When rhombohedral ScInSe₂ in R3̄m, rhombohedral is calculated with HSE06, the calculated Eg is 0.54 eV. When trigonal GaAl₂P₂As in P3m1, trigonal (+2% equibiaxial strain in (0001)) is calculated with GW (G0W0@PBEsol), the calculated Eg is 1.93 eV. We ran r²SCAN+rVV10 on tetragonal YSbTe₄ in P4/nmm, tetragonal and found that its calculated Eg is 0.00 eV. When BaBiO2Cl (Cmcm) is measured, the band gap is 3.71 eV (powder, UV-vis diffuse reflectance). When orthorhombic BaBiO₂Cl in Cmcm, orthorhombic is calculated with r2SCAN, the calculated Eg is 3.69 eV. When scheelite-type hafnium germanate is calculated with HSE06, the calculated Eg is 6.24 eV. When cubic V₆AlP in Pm3̄, cubic is calculated with PBE, the calculated Eg is 0.00 eV. Experiment gives In0.5Al0.5N (alloy, wurtzite, P63mc) an optical gap of 2.56 eV (film, sputtered on sapphire, degenerate n-type 10^20-10^21 cm-3, Burstein-Moss shifted). When tetragonal ordered In₀.₅Al₀.₅N in I4̄2d, tetragonal is calculated with HSE06, the calculated Eg is 2.54 eV. We ran PBEsol on tetragonal lead titanate (-0.8% equibiaxial strain in (001)) and found that its calculated Eg is 1.72 eV. When MgMnI5 in Cm is calculated with HSE06, the calculated Eg is 0.00 eV. In the lab, ZnO (zinc blende, F-43m) at ambient pressure shows a band gap of 3.27 eV. We ran GW (G0W0@LDA) on B3 zinc oxide (at 8 gigapascals) and found that its calculated Eg is 2.31 eV. In the lab, AuGa (Pnma) shows a band gap of 0 eV (a metal, no gap). We ran PBEsol on orthorhombic AuGa in Pnma, orthorhombic and found that its calculated Eg is 0.00 eV. We ran HSE06 on cubic ZrIrBi in F4̄3m, cubic and found that its calculated Eg is 1.00 eV. When Co2Rh4GaAl in R-3m is calculated with r2SCAN, the calculated Eg is 0.00 eV. We ran r2SCAN on HfPtSi in Pnma and found that its calculated Eg is 0.00 eV. We ran HSE06@PBE on trigonal SnGe₂SeTe₂ in P3m1, trigonal (under +1.8% shear between [0001] and [11̄00]) and found that its calculated Eg is 0.41 eV. When tetragonal SrMn₂H₆ in I4₁md, tetragonal is calculated with r2SCAN, the calculated Eg is 0.00 eV.